Simulation summary

Task: estimate the r2SCAN+U result for cubic Ra2YbPuO6 (Fm-3m).
Answer: distance between the nearest plutonium and oxygen atoms 2.14 Å, distance between the nearest ytterbium and oxygen atoms 2.22 Å and distance between the nearest radium and oxygen atoms 3.08 Å

Task: estimate the r2SCAN result for the Ca-Ag-In compound Ca$_{5}$Ag$_{2}$In (I4/mcm) (remark: metallic, and in good metals electrons carry most of the heat).
Answer: K/G 2.10, speed of sound (longitudinal) 3.82 km s⁻¹, shear wave velocity 2.06 km s⁻¹, Debye velocity 2.30 km s⁻¹, T$_{Debye}$ 220 K and κ$_{min}$ 0.45 W m⁻¹ K⁻¹

Task: estimate the r2SCAN result for magnesium hafnate (MgHfO$_{3}$) (R$\bar{3}$) (at a temperature of 600 K).
Answer: frequency at 50% cumulative lattice thermal conductivity 59 1/cm and frequency at 90% cumulative lattice thermal conductivity 196 1/cm

Task: estimate the r2SCAN result for Ba3Pd7Cu2 (R-3m).
Answer: formation enthalpy -0.52 eV per atom

Task: estimate the r2SCAN result for SrSn$_{3}$O$_{4}$ (strontium tin oxide) (P$\bar{6}$2c).
Answer: volume per atom 18.2 Å³/atom

Task: estimate the r2SCAN+rVV10 result for a SiO$_{2}$(100) (P4$_{1}$2$_{1}$2)/rhombohedral RbLuO$_{2}$(10$\bar{1}$4) junction.
Answer: smallest cross-interface atomic separation 1.60 Å

Task: estimate the r2SCAN+rVV10 result for BaHf4Se8 (R-3m).
Answer: calculated energy gap including spin-orbit interaction 0.00 eV

Task: estimate the r2SCAN result for NiRh$_{4}$Si$_{2}$ (nickel rhodium silicide) (R$\bar{3}$m).
Answer: FM stabilisation energy with both spin configurations on a common structure 28.7 meV per magnetic atom, change in E$_{AFM}$ − E$_{FM}$ per 1% volume expansion 1.41 meV per magnetic atom, local moment size ratio m$_{FM}$/m$_{AFM}$ 1.32 and relative volume excess of the ferromagnetic state over the antiparallel spin state 0.11 %

Q: What does PBEsol give for the Au-In compound Au$_{2}$In$_{3}$ (P$\bar{3}$m1)?
A: The density of states within about 0.2 eV of the Fermi energy is 0.367 states/eV per atom, the directionally averaged bare plasma frequency is 7.387 eV, the ħω_p,ab is 7.510 eV, the bare c-axis plasma frequency ω$_{p}$,c is 7.134 eV, the ρ × λ (directional average) is 10.91 10⁻¹⁶ Ω m² and the in-plane ρ$_{0}$ × λ (⊥ c) is 10.59 10⁻¹⁶ Ω m².

Task: estimate the r2SCAN result for a (001)-oriented surface of LaCr$_{2}$Si$_{2}$C (P4/mmm) (terminated by half a layer of La, with Si beneath).
Answer: displacement of surface lanthanum atoms away from the middle of the slab -0.21 Å

Q: What does r2SCAN give for InGa$_{3}$N$_{3}$Sb (Cm) (+1.2% biaxial strain parallel to (001))?
A: The volume per atom is 18.9 Å³/atom.

Q: What does DD-r2SCANH with spin-orbit coupling give for GaGeSe$_{3}$ (P$\bar{3}$1m)?
A: The calculated E$_{g}$ is 1.43 eV.

Q: What does HSE06 give for lead(IV) sulfide (PbS$_{2}$) (Pnnm)?
A: The calculated E$_{g}$ is 1.20 eV.

Q: What does r2SCAN give for the Ba-Ag-Sn compound Ba$_{3}$Ag$_{2}$Sn$_{4}$ (C2/m)?
A: The calculated E$_{g}$ is 0.00 eV.

Q: What does r2SCAN give for Fr3ZnF6 (Fm-3m)?
A: The calculated full band gap of the gapped spin channel is 5.98 eV.

Task: estimate the HSE12 result for a (100)-oriented surface of Sr-In-Al compound Sr$_{2}$In$_{2}$Al (C2/m) (10.4-Å-thick slab).
Answer: work function Φ 3.07 eV

Q: What does PBEsol give for Ti3Ga (Pm-3n)?
A: The minimum optical phonon frequency ω$_{min}$ at the Γ point (imaginary modes negative) is 140.9 1/cm.

Task: estimate the r2SCAN result for the (0001) surface of RbYO2 (R-3m) (ending in half a plane of Rb over O) (remark: The ionisation energy lies outside the usual range, so it may be wrong).
Answer: surface energy σ 0.63 J/m^2

Task: estimate the HSE06+D3 result for B1 dysprosium arsenide.
Answer: formation enthalpy -1.84 eV per atom
When it is measured, the formation enthalpy is -78.1 kcal/mol (NaCl structure).

Q: What does r2SCAN with spin–orbit coupling give for MoPt6In (P4/mmm)?
A: The spin contribution to the magnetization is 0.10 T.

Q: What does r2SCAN shifted to the HSE06 gap give for nordenskiöldine (CaSn(BO$_{3}$)$_{2}$)?
A: The n(E ⊥ c) at 589 nm is 1.77 and the real part of the refractive index for E ∥ c at 589 nm is 1.69.
Experimentally, CaSn(BO3)2 (R-3) has a refractive index of 1.778 (at 589 nm, in the basal plane, mineral optical data) and a refractive index of 1.66 (nordenskiöldine, at 589 nm, along c).

Task: estimate the r2SCAN result for HfZrGe$_{2}$As$_{2}$ (P4mm) (remark: metallic, and in good metals electrons carry most of the heat).
Answer: electronic thermal conductivity LσT at room temperature (Wiedemann–Franz) 35 W m⁻¹ K⁻¹, K/G 1.71, speed of sound (longitudinal) 5.05 km s⁻¹, shear wave velocity 2.90 km s⁻¹, Debye velocity 3.22 km s⁻¹, T$_{Debye}$ 361 K and κ$_{min}$ 0.86 W m⁻¹ K⁻¹

Q: What does r2SCAN give for Zr$_{9}$O$_{2}$N$_{4}$ (P$\bar{3}$c1)?
A: The CIELAB lightness L* is 72, the a* value is 3, the CIELAB b* (+ yellow, − blue) is 3 and the CIELAB chroma C* is 4.

Q: What does rVV10 give for a two-dimensional structure of ZrSnSe$_{4}$ (zirconium tin selenide) (Cmc2$_{1}$) (3-layer slab)?
A: The CBM effective mass is 0.45 m0.